| crystal | space group | case | expt. | theory | result |
|---|---|---|---|---|---|
| KCl | - | - | band gap = 8.4 eV (rocksalt) | HSE06@PBE | computed band-gap energy 6.55 eV |
| Rb2AuRhBr6 | Fm-3m | - | - | HSEsol | computed minimum vertical gap between the valence and conduction bands 1.02 eV; computed band gap with SOC 0.32 eV; density ρ 5.55 g/cm^3; decomposition energy ΔE_d (compound minus competing phases) 102 meV per atom |
| Mg3SbN | Pm-3m | - | - | AFQMC on cohesion (with the RPA's size correction) | AFQMC atomization energy per atom 3.28 eV per atom; ratio of the correlation contribution to the total cohesive energy 49 % |
| Cs2BaSnF6 | R3 | - | - | r2SCAN | ΔE_f -3.09 eV per atom |
| NaAgZr2F11 | P-1 | - | - | r2SCAN | density ρ 3.78 g/cm^3; decomposition energy ΔE_d (compound minus competing phases) 27 meV per atom; cohesive energy E_c 5.03 eV per atom |
| LiYPt2 | Fm-3m | wavelength: 633, thickness: 10 | - | PBEsol | yellowness (b*) 15; chroma C* 15; flat-surface solar absorptance 29 %; T_vis (daylight, 10 nm thick film) 39 %; photon-energy span of the hyperbolic band 0.00 eV; reflectance difference between polarizations at 633 nm 0 points |
| ZrVN | P4/nmm | - | - | r2SCAN | wavenumber of the lowest-lying optical phonon at the Brillouin zone centre (negative if imaginary) 174.5 cm-1; phonon-induced electrical resistivity parallel to the basal plane at 300 K 12.40 μΩ cm; phonon-limited electrical resistivity ρ_c at 300 K 16.77 μΩ cm; λ 0.306; mean free path l_e of conduction electrons at 300 K 10.22 nm |
| BiB3O6 | Pca2_1 | - | BiB3O6 (C2): band gap = 4.55 eV (single crystal) | HSE06 | computed band-gap energy 5.39 eV |
| Nb2FeRuSb2 | P-4m2 | - | - | PBEsol | density ρ 8.965 g/cm^3; ⟨d_NN⟩ 2.581 Å; mean Fe–neighbor distance (8 nearest neighbors) 2.571 Å; mean Ru–neighbor distance (8 nearest neighbors) 2.635 Å |
| K4ZnP2 | R-3m | - | - | HSE06 | computed band-gap energy 1.69 eV |
| InGaN2 | R-3m | -3% (0001) biaxial strain | - | PBEsol | arithmetic mean of the Voigt and Reuss shear moduli 132.5 GPa; Young's modulus E in the Hill approximation 336.9 GPa; C11 442.2 GPa; C12 180.4 GPa; C13 121.5 GPa |
| SnSiO4 | - | (010)-cut slab, ~10 Å slab cut parallel to {110} of the tetragonal parent structure, with S occupying the outermost O sites | - | HSEsol | computed band-gap energy 0.00 eV |
| InW | Pm-3m | - | - | PW91 | mean atomic volume 18.2 A^3/atom |
| PdF2-type MgF2 | - | - | MgF2 (P42/mnm): highest zone-centre phonon = 515 cm⁻¹ (polarized Raman scattering at room temperature) | r2SCAN | smallest zone-centre mode Grüneisen parameter γ_i (ω > 50 cm⁻¹) -0.91; Gruneisen parameter of the highest-frequency Gamma-point phonon 1.31; pressure coefficient of the highest zone-center phonon frequency 5.27 cm⁻¹ per GPa; highest zone-centre vibrational wavenumber excluding the longitudinal-optical (LO) shift 466 cm-1; pressure derivative of the highest Raman-active phonon frequency 4.89 cm⁻¹ per GPa; bulk modulus from hydrostatic compression 116 GPa |
| cubic SrF2 | - | - | - | PBE0@PBE | computed band-gap energy 9.92 eV |
| YAuIn | P-62m | - | - | PBE | ΔE_f -0.78 eV per atom |
| CsCuHfSe3 | Cmcm | - | - | an independent-particle absorption spectrum (r2SCAN+rVV10, shifted to HSE06's gap) | birefringence Δn at 589 nm 0.848; 589 nm refractive index 3.11; computed absorption onset offset E_onset − E_g 0.04 eV |
| RbNa3Br4 | Pm-3m | - | - | LDA | relative permittivity ε_r (electronic contribution, averaged over directions) 2.950; direction-averaged n(0) 1.718; extraordinary minus ordinary refractive index 0.000 |
| InSeF | R3m | - | - | r2SCAN+rVV10 | mean atomic volume 18.9 A^3/atom |
| NaNiH3 | Pm-3m | - | - | r2SCAN | highest zone-centre vibrational wavenumber excluding the longitudinal-optical (LO) shift 1376 cm-1; frequency of the lowest-lying optical mode 224 cm-1; frequency of H vibrating in phase with its periodic images 1080 cm-1 |
| SrGd2TlN | P4/mmm | - | - | r2SCAN | bulk modulus B 70 GPa |
| AlB2-type NbB2 | P6/mmm | - | - | PBEsol | mean atomic volume 9.1 A^3/atom |
| BaGdTh2As4 | Imma | - | - | r2SCAN+rVV10 | ΔE_f -1.58 eV per atom |
| YRuGa3 | Pm-3m | - | - | r2SCAN | ΔE_f -0.63 eV per atom |
| NaAg2PS4 | I222 | - | - | r2SCAN+rVV10 | computed band-gap energy 0.96 eV |
| half-Heusler TiPtSb | - | - | - | r2SCAN+rVV10 | net spin moment 0.33 Bohr magnetons per atom |
| La2TeI2 | R-3m | - | - | vdW-DF3-opt2 | computed band-gap energy 0.00 eV |
| MgGa2 | Imma | - | - | anisotropic Eliashberg theory in PBEsol | T_c (aniso. Eliashberg) 4.5 K |
| Na3LaAs2 | P-3m1 | - | - | HSE06 | computed band-gap energy 1.44 eV |
| Y2Co11Ni6 | R-3m | double counting: fixed, kelvin: 600 | - | PBEsol+DMFT at 600 K with a fixed double counting, paramagnetic | paramagnetic DMFT band gap 0.0 eV; m*/m_band (DMFT) 2.2; Sommerfeld coefficient γ per formula unit from DMFT 317.5 mJ/(mol K²); largest dynamically screened local magnetic moment along a single axis in the paramagnetic phase (DMFT) 1.0 μB; largest instantaneous local magnetic moment along one axis from DMFT 1.65 μB |
| CaMg2N2 | P-3m1 | - | - | r2SCAN | static relative permittivity 15.7 |
| LuAlF6 | P312 | - | - | r2SCAN, of the electrons alone, at long wavelengths | refractive index (RI) 1.455; refractive index anisotropy (Δn) 0.018 |